| formula | space group | system | functional | remark | result | lab value |
|---|---|---|---|---|---|---|
| rhombohedral Bi | R$\bar{3}$m, no. 166 | isolated Nb solute atom | r2SCAN+rVV10 | it replaces Bi | enthalpy of solution from the pure element 2.42 eV; enthalpy of solution at saturation 2.54 eV; solute-induced volume change -20.2 Å³ per solute atom; solute magnetic moment 0.9 μ_B | - |
| Ca3CuSi3 | C2/m | - | r2SCAN | - | mean Bader atomic volume of calcium 14.3 Å³; mean Bader atomic volume of copper 18.8 Å³; mean Bader atomic volume of silicon 29.3 Å³ | - |
| Fe$_4$H$_4$TiZr$_3$ | Fmm2, no. 42 | - | r2SCAN+rVV10 | doubtful: the cells may be in different spin or electronic states, so their differences needn't come from the stated change | cell volume per atom 11.2 Å³/atom | - |
| Mg2B24C | P-4n2 | (110) surface, ending in 2 B over 2 B and 2 B, from the bulk band edges | HSE06 | - | CBM depth below vacuum 3.72 eV | - |
| C7H13NO8 | P21 | - | r2SCAN+rVV10 | - | cell volume per atom 8.4 Å³/atom | - |
| NTaTi$_3$ | Pm$\bar{3}$m, no. 221 | S$_{\mathrm{N}}$, 1 out of 8 | HSE06 | - | average DOS within approximately ±0.4 eV of the Fermi level 0.405 states/eV per atom | - |
| Cd5HgS6 | P31m | on the lattice of Cd5HgSe6 | HSE06 | - | calculated VBM–CBM gap 1.55 eV | - |
| WCo7 | P-6m2 | - | r2SCAN | - | modulus of rigidity 98 GPa; Young's modulus (Y) 257 GPa | - |
| NaRh2(P2O7)2 | P-1 | - | r2SCAN | - | μ$_{0M}$ 0.047 T; spin polarization P at the Fermi energy -100 % | - |
| CaPb3Br8 | R-3m | - | r2SCAN+rVV10 | - | conduction-band density-of-states effective mass 0.59 m0; conduction-band effective DOS at 300 K 1.1e+19 cm⁻³; spacing of the two lowest CBs 0.09 eV; hole effective mass 2.1 m0; m*$_{DOS}$,h 3.5 m0; 300 K effective density of valence-band states N$_V$ 1.6e+20 cm⁻³ | - |
| BiSb$_5$Se$_6$Te$_3$ | Cm, no. 8 | free-standing 2D crystal, 1-layer slab | r2SCAN+D3(BJ) | - | cleavage energy 0.32 J/m² | - |
| Sc6MnGa5 | Immm | - | r2SCAN | - | number of 4p electrons per gallium atom in filled states 2.5; E$_F$-referenced center of mass of the occupied Ga 4p partial DOS -2.46 eV | - |
| Y3Si5ON9 | Pbcm | - | r2SCANh | - | calculated VBM–CBM gap 3.70 eV | band gap = 4.0 eV (powder) |
| Cd3Sn | Pm-3m | - | r2SCAN | - | speed of sound (shear waves, polycrystal) 0.776 km/s; Debye temperature (elastic) 92.06 K | - |
| Sc2Mg8Ag | P4/mmm | - | r2SCAN | - | modulus of rigidity 26.1 GPa; Young's modulus (Y) 66.0 GPa; Poisson's ratio σ 0.26; mass per unit volume 2.61 g/cm3; bulk modulus B 46.5 GPa; Ranganathan–Ostoja-Starzewski anisotropy index 1.8 | - |
| B$_6$Ni$_{21}$Si$_2$ | Fm$\bar{3}$m, no. 225 | - | r2SCAN | - | D(E$_F$) 0.54 per eV per atom | - |